Simulation summary

Q: What does r2SCAN+rVV10 give for BaSrAg2Bi2 [P-3m1]?
A: The mean Bader charge on barium atoms is 1.31 e, the mean Bader charge on strontium atoms is 1.42 e, the mean Bader charge on silver atoms is -0.39 e and the mean Bader charge on bismuth atoms is -0.98 e.

Q: What does r2SCAN+rVV10 give for TlAg3ZrSe4 [P-43m]?
A: The energy above the convex hull is 101 meV/atom, the cohesive energy per atom is 3.77 eV atom⁻¹, the density is 5.85 g cm⁻³ and the formation enthalpy with spin-orbit coupling is -0.567 eV atom⁻¹.

Task: estimate the r2SCAN result for Na₄Np₃S₈Sc [R3̄m, no. 166].
Answer: hole eff. mass (ab plane) 0.84 m₀

Task: estimate the r2SCAN+rVV10 result for C18H17N3S2 [P21].
Answer: electron effective mass 9.70 m₀

Q: What does r2SCAN give for Au₂Ge₄Y₃ [C2/m, no. 12]?
A: The unit cell dimension a is 10.81 Å, the unit-cell edge length b is 4.373 Å, the c lattice constant is 8.308 Å, the density is 8.240 g cm⁻³, the mean nearest-neighbour distance is 2.657 Å and the β angle of the conventional unit cell is 102.5 degrees.

Task: estimate the SevenNet-l3i5 (machine-learned potential) result for Ni replacing Pd (NiPd) in Cu₂MgPdSc₄ [R3̄m, no. 166] (1-in-4 replacement).
Answer: ΔE_sub 0.8 eV

Q: What does r2SCAN give for CuO₈W₂Y [P1̄, no. 2]?
A: The yttrium electric field gradient (V_zz) is 7.41 ×10²¹ V/m², the Y quadrupolar asymmetry parameter η_Q is 0.73, the copper electric field gradient (V_zz) is -8.66 ×10²¹ V/m², the Cu quadrupolar asymmetry parameter η_Q is 0.38, the Cu NQCC (absolute value) is 46.1 MHz and the maximum copper nuclear quadrupole resonance (NQR) frequency is 23.6 MHz.

Q: What does HSE06 give for KVPO₄·H₂O [Pmn2₁, no. 31]?
A: The calculated bandgap energy is 3.7 eV.

Task: estimate the r2SCAN shifted to the HSE06 gap result for Ca₃InNa₃P₄ [P6₃mc, no. 186].
Answer: RI at 589 nm (polarization ⊥ c) 2.92 and index of refraction for c-polarized light (589 nm) 2.98

Q: What does HSE06 give for AlCu₃Te₄ [I4̄2m, no. 121]?
A: The calculated bandgap energy is 0.0 eV.

Task: estimate the MS2 result for CaMn₂O₄ [Pbcm, no. 57].
Answer: unit cell dimension a 3.171 Å, unit-cell edge length b 9.918 Å and c lattice constant 9.658 Å
In the lab, CaMn2O4 (Pbcm) shows a = 3.147, b = 9.953, c = 9.672 Å (20 K, diffraction, on the paper's own axes).

Q: What does r2SCAN give for Au₃Ca₂Si [Cm, no. 8]?
A: The enthalpy of formation is -0.8 eV atom⁻¹.

Q: What does HSE06 give for C8H7N3S2 [P212121]?
A: The calculated minimum direct band gap is 2.89 eV and the calculated band gap with SOC is 2.87 eV.

Q: What does r2SCAN+U give for Ca₂CuFe₂O₇Sr [P4/mmm, no. 123]?
A: The bulk modulus K is 139 GPa.

Q: What does r2SCAN give for CaCuNiZn [R3m, no. 160]?
A: The intensity reflection coefficient at 450 nm is 54 %, the intensity reflection coefficient at 550 nm is 60 %, the intensity reflection coefficient at 633 nm is 62 % and the intensity reflection coefficient at 650 nm is 62 %.

Task: estimate the r2SCAN result for Co₅Nb₃ [Cmmm, no. 65].
Answer: plasma energy 2.96 eV, Fermi-surface rms average of v_F 2.99 ×10⁵ m/s, ρλ 17.5 ×10⁻¹⁶ Ω m², min. plasma freq. 2.80 eV, maximum plasma energy ħω_p 3.24 eV and best-axis ρλ 14.6 ×10⁻¹⁶ Ω m²

Task: estimate the r2SCAN result for CaNi₃P₂ [C2/m, no. 12].
Answer: width of the photon-energy range with hyperbolic dispersion 0.00 eV and ⟨ε_2^inter⟩ (800–2500 nm) 30

Task: estimate the r2SCAN result for HfNi₈ [I4/mmm, no. 139].
Answer: on-site magnetic moment m_Hf -0.11 μ_B

Q: What does r2SCAN+U give for BaCo₂(PO₄)₂·H₂O [C2, no. 5]?
A: The density is 4.09 g cm⁻³.

Q: What does DSH give for Cd2Br3Cl3 [C2] (at 1.5 GPa)?
A: The calculated bandgap energy is 4.7 eV.

Q: What does PBEsol give for Mg2IrO4 [P2/m] (remark: doubtful)?
A: The Hill-averaged shear modulus G_H is 69.89 GPa, the polycrystalline Young's modulus (Hill) is 179.0 GPa, the Poisson's ratio from the Hill-averaged bulk and shear moduli is 0.281, the v_L (polycrystal) is 5.774 km s⁻¹, the transverse sound velocity v_t of the polycrystalline aggregate is 3.188 km s⁻¹ and the elastic Debye temperature θ_D is 482.8 K.

Task: estimate the LDA result for Na2LiTlI4 [Cmmm].
Answer: average electronic part of the relative permittivity 4.683 and directionally averaged long-wavelength refractive index 2.164

Task: estimate the HSEsol result for Co₂O₄Si [Pnma, no. 62].
Answer: bulk modulus K 159 GPa
Experimentally, it has a bulk modulus of 148.2 GPa (olivine, single crystal, 298 K, adiabatic, Hill average of single-crystal constants, resonance).

Task: estimate the r2SCAN result for Cs2EuP2O7 [C2/c].
Answer: magnetic moment per atom 0.6 μB/atom